Simulation summary

Ba$_{0.75}$Ca$_{0.25}$MoO$_4$ (space group I4$_1$/a, #88), randomly mixed alloy / HSE06 / calculated band-gap energy (incl. SOC): 5.38 eV / calculated E$_g$ bowing factor: 0.16 eV
V$_8$Te$_3$Se (space group I4mm, #107) / rVV10 / bulk elastic modulus: 64 GPa
Ba$_6$Rh$_2$Ag (space group P$\bar{3}$1m, #162) / r2SCAN / bulk elastic modulus: 17 GPa
MnNi$_6$Cd (space group P4/mmm, #123) / PBEsol / calculated density: 9.310 g/cc / mean nearest-neighbour (NN) spacing: 2.480 Å / unit-cell edge length a: 5.130 Å / cell length c: 3.520 Å / average Cd-site bond length (12 nearest neighbors): 2.584 Å
ScSbNi$_2$O$_6$ (space group R3, #146), under biaxial strain of -0.5% in the (11$\bar{2}$0) plane / PBEsol (remark: not the ground state; without LO-TO splitting) / highest optical phonon frequency at Γ: 668 cm-1 [experiment: unstrained ScSbNi2O6 (R3): highest zone-centre phonon 723 cm⁻¹ (polycrystal, unpolarised Raman)]
Nb$_2$W$_3$Mo (space group Cmmm, #65) / r2SCAN / σ$_{abs}$/V for a small spherical nanoparticle in water at λ = 400–700 nm: 11 μm²/μm³ / σ$_{abs}$/V for a small spherical nanoparticle in water at λ = 700–1350 nm: 4.1 μm²/μm³
LiNi$_2$Si (space group Fm$\bar{3}$m, #225) / RPA@r2SCAN / ΔH$_f$: -0.43 eV/atom
hexagonal diamond Si (space group P63/mmc), +1% uniaxial strain along [0001] / WC / mean atomic volume: 20.4 Å3/atom [experiment: unstrained Si (Fd-3m): volume 20.02 Å³/atom (298 K, diffraction)]
La$_{10}$Ge$_4$N$_3$ (space group I4/mmm, #139) / r2SCAN / unscreened plasma energy of the conduction electrons: 3.02 eV / lowest bare plasma energy over all polarisations: 1.98 eV / lowest plasmon energy: 11.23 eV / percentage of solar radiation absorbed by an opaque slab: 52 % / T$_{lum}$ (film thickness 10 nm): 30 % / width of the energy range where the principal components of Re ε differ in sign: 0.00 eV
Cs$_6$AuH$_3$F$_2$ (space group C2/m, #12) / r2SCAN+rVV10 / F 2p orbital occupancy per atom: 5.8 / occupied F 2p band center relative to the valence band maximum: -3.23 eV
Sc$_4$Ag$_2$MgCu (space group Amm2, #38), (1+1) SL / LDA / electronic density of states near the Fermi level (within about 0.4 eV): 0.993 states/eV per atom
Pb$_3$Si$_3$N$_8$ (space group P$\bar{6}$, #174), under biaxial strain of +1.6% in the (0001) plane / HSE06 / calculated smallest valence-to-conduction band gap at the same k-point: 1.113 eV / strain energy E$_s$: 5.422 meV per atom / avg. in-plane stress (+ = tension): 4.092 GPa
InSiS$_3$ (space group P$\bar{3}$1m, #162) / HSE06+D3 / κ$_L$ along a at 300 K (HSE06, BTE): 6.87 W/(m·K) / lattice thermal conductivity along the b axis at 300 K from the Boltzmann transport equation with HSE06: 6.87 W/(m·K) / c-axis κ$_l$ at T = 300 K obtained by solving the BTE at the HSE06 level: 2.77 W/(m·K) / Γ$_{4ph}$/Γ$_{total}$ of heat-carrying modes (300 K, BTE, HSE06): 6.3 % / largest principal value of the lattice thermal conductivity tensor at 300 K (HSE06, phonon BTE): 6.87 W/(m·K) / Λ at κ$_{cum}$/κ$_L$ = 0.5 (HSE06 phonon BTE, 300 K): 96.4 nm
C12H14Br2N2Zn (space group C2/c) / HSE06 / calculated band-gap energy: 4.93 eV
In$_4$GaB$_2$Sb$_7$ (space group Imm2, #44) / MACE-MPA-0 (machine-learned potential) / ΔH$_f$: 0.14 eV/atom
Mg4Sb2O9 (space group P-3c1) / r2SCAN / average sound velocity v$_m$: 4.75 km s⁻¹ / max. P-wave velocity V$_P$ over all directions: 7.70 km s⁻¹ / min. single-crystal sound speed (all directions): 3.95 km s⁻¹ / polycrystalline acoustic impedance: 37.2 MRayl / Cahill–Watson–Pohl κ$_L$,min at T = 300 K: 1.41 W/(m·K)
BePO2N (space group Cm) / HSE06 / calculated min. direct gap: 7.52 eV
Cd3ZnSe3Te (space group Cm), +1.5% uniaxial strain along [100], other dimensions held / r2SCAN / minimum optical phonon frequency ω$_{min}$ at the Γ point (imaginary modes negative): 31.66 cm-1
Rb$_4$CeO$_4$ (space group P$\bar{1}$, #2) / r2SCAN / closest Ce–O contact distance: 2.11 Å / closest Rb–O contact distance: 2.81 Å
Sr2Au3 (space group R-3m) / r2SCAN / average QTAIM atomic volume of Sr: 20.1 Å^3 / average QTAIM atomic volume of Au: 33.7 Å^3
Sb$_3$PoO$_9$ (space group Cmcm, #63) / r2SCAN / net spin moment: 0.00 Bohr magnetons per atom
AgAu$_5$Ge (space group P4/mmm, #123) / r2SCAN / ω$_p$: 7.41 eV / root mean square (RMS) electron velocity on the Fermi surface: 11.8 ×10⁵ m/s / ρ$_0$ × λ: 10.8 ×10⁻¹⁶ Ω m² / lowest free-carrier plasma energy: 7.29 eV / ω$_p$,max: 7.47 eV / ρλ product along the best axis: 10.6 ×10⁻¹⁶ Ω m²
Fe$_2$GeO$_5$ (space group P$\bar{1}$, #2), (011) surface, O termination above O and Fe, from the bulk band edges / r2SCAN+U / E$_{vac}$ − E$_{CBM}$: 5.49 eV
YbCuAs2 (space group P4/nmm) / r2SCAN / calculated density: 8.68 g/cc